## VS2 (vanadium disulfide) [P-3m1], two-dimensional structure, number of layers: 2
DFT (LDA) results
cleaving energy: 0.3 J/m²

## NbHfC2 [P4/mmm]
DFT-r2SCAN results
minimum optical phonon frequency ω_min at the Γ point (imaginary modes negative): 188.3 cm-1
phonon resistivity ρph perpendicular to c at T = 300 K: 28.34 uOhm cm
ρph(300 K) along c: 17.37 uOhm cm
λep: 0.762
mean free path le of conduction electrons at 300 K: 4.945 nm

## Sn2CuAg [P-3m1]
LDA (VWN) results
density of electronic states g(E) within roughly 0.2 eV on either side of the Fermi level: 0.341 states/eV per atom
mean carrier speed at the Fermi energy: 10.67 10⁵ m/s

## CuNaS2 [P4/nmm]
DFT-r2SCAN results
computed E_gap: 0.0 eV

## GaBP2 [P3m1]
PET-OMat-S (machine-learned potential) results
remark: without LO-TO splitting
top zone-centre optical mode: 685 cm-1

## Be3Pt [I4/mmm]
DFT-r2SCAN results
theoretical density: 9.28 g cm⁻³
formation energy ΔEcp relative to the most competing phases: 65 meV/atom
cohesion energy: 4.77 eV per atom
density of states at the Fermi energy: 0.20 per eV per atom

## CrAlLi2O4 [R-3m], double counting: following, kelvin: 600
PBEsol+DMFT at 600 K, paramagnetic results
computed paramagnetic-phase band gap from dynamical mean-field theory: 2.3 eV
largest long-time local moment (z component, paramagnetic DMFT): 2.9 Bohr magnetons
largest instantaneous local magnetic moment along one axis from DMFT: 3.02 Bohr magnetons

## CsNaSnSe3 [Cmcm]
DFT-HSE06 results
computed E_gap: 1.4 eV

## ScAlN2 [P-4m2]
PET-OMat-S (machine-learned potential) results
volume per atom: 13 Å³/atom

## MoU2 [Fmmm]
DFT-r2SCAN results
net magnetization: 0.0 μB/atom

## Cu2CeLiP2 [P-3m1]
DFT-r2SCAN results
theoretical density: 5.96 g cm⁻³
cohesion energy: 4.23 eV per atom

## FeKTe2 [I-4m2]
DFT-HSE06 results
computed minimum direct band gap: 1.06 eV

## SnAlSr [P-6m2]
PET-OMat-S (machine-learned potential) results
minimum optical phonon frequency ω_min at the Γ point (imaginary modes negative): -49.45 cm-1

## c-zirconia, pressurized to 6 GPa
DFT-PBE results
minimum optical phonon frequency ω_min at the Γ point (imaginary modes negative): 247.4 cm-1

## ThMoO7Te [P3m1]
r2SCAN+D4 results
theoretical density: 5.20 g cm⁻³

## GeSb2SeTe3 [R3m], two-dimensional structure, number of layers: 2
rev-vdW-DF2 results
remark: doubtful
WF: 4.3 eV

## cuprite (cuprous oxide), +1% (001) biaxial strain, out-of-plane dimension fixed
PBE+D3 results
harmonic mean of the directional hole effective masses: 0.358 mₑ
measured: unstrained Cu2O (cuprite, Pn-3m): hole mass 0.7 m_e (single crystal, 1.2 K, magneto-absorption up to 32 T with exciton level fit)

## SbOF (antimony(III) oxyfluoride) [P2_12_12_1]
r2SCAN+rVV10 results
volume per atom: 16 Å³/atom
measured: SbOF (Pnma): volume 16.62 Å³/atom (diffraction)

## SnCu5 [R32], wavelength: 633, thickness: 10
DFT-PBE results
lowest of the three principal plasma energies: 6.41 eV
reflectance at 633 nm: 68 %
quasi-static Q_LSPR (−ε1/ε2) at 633 nm: 0.89
lightness index L*: 82
redness (a*): 1
b*: 4

## 1T-TaS2 [P-3m1], sheet, 2 layers
DFT (LDA) results
cleaving energy: 0.3 J/m²

## PtO2 (platinum dioxide), two-dimensional structure
SevenNet-0+D3(BJ) (machine-learned potential) results
E_f: -0.4 eV per atom

## B1 titanium carbide, -1% strain applied along the [111] axis
PET-MAD-S 1.6 (machine-learned potential) results
strain energy Es: 1.346 meV/atom
tension-positive uniaxial stress: -4.135 GPa

## AcNi2As2 [I4/mmm]
DFT-r2SCAN results
E_f: -0.8 eV per atom

## MnO2 (manganese dioxide) [P-3]
r2SCAN+U results
remark: the magnetic order is undecided
net magnetization: 1.0 μB/atom

## Cu2Ge [P4/nmm]
DFT-PBEsol results
minimum optical phonon frequency ω_min at the Γ point (imaginary modes negative): 78.03 cm-1

## SnGeSb2S5 [R3m]
rev-vdW-DF2 results
E_f: -0.4 eV per atom

## hexagonal Na3Bi [P63/mmc]
DFT-PBEsol results
length of lattice vector a: 5.410 Å
cell length c: 9.628 Å
theoretical density: 3.782 g cm⁻³
average distance from each atom to its closest neighbor: 3.163 Å
minimum interatomic distance: 3.124 Å
measured: a = 5.46, c = 9.68 Å (DO18), density 3.7 g/cm³ (hexagonal, calculated density)

## Cs2Li3Br5 [C2/m]
a symmetry test for polarity (on r2SCAN+rVV10's structure) results
intrinsic coercive field: 0.0 MV/cm

## FeNaP [P4/nmm]
r2SCAN+rVV10 results
theoretical density: 3.62 g cm⁻³
formation energy ΔEcp relative to the most competing phases: -44 meV/atom
cohesion energy: 3.67 eV per atom

## LaCrO3 [Pnma]
r2SCAN+U results
volume per atom: 12 Å³/atom
measured: volume 11.77 Å³/atom (diffraction)

## Cs2Te (cesium telluride) [Fm-3m]
DFT-r2SCAN results
electronic dielectric permittivity εel (r2SCAN meta-GGA): 3.29

## BiLaBa2O6 [P2_1/c]
DFT-r2SCAN results
theoretical density: 7.00 g cm⁻³
formation energy ΔEcp relative to the most competing phases: -66 meV/atom
cohesion energy: 5.33 eV per atom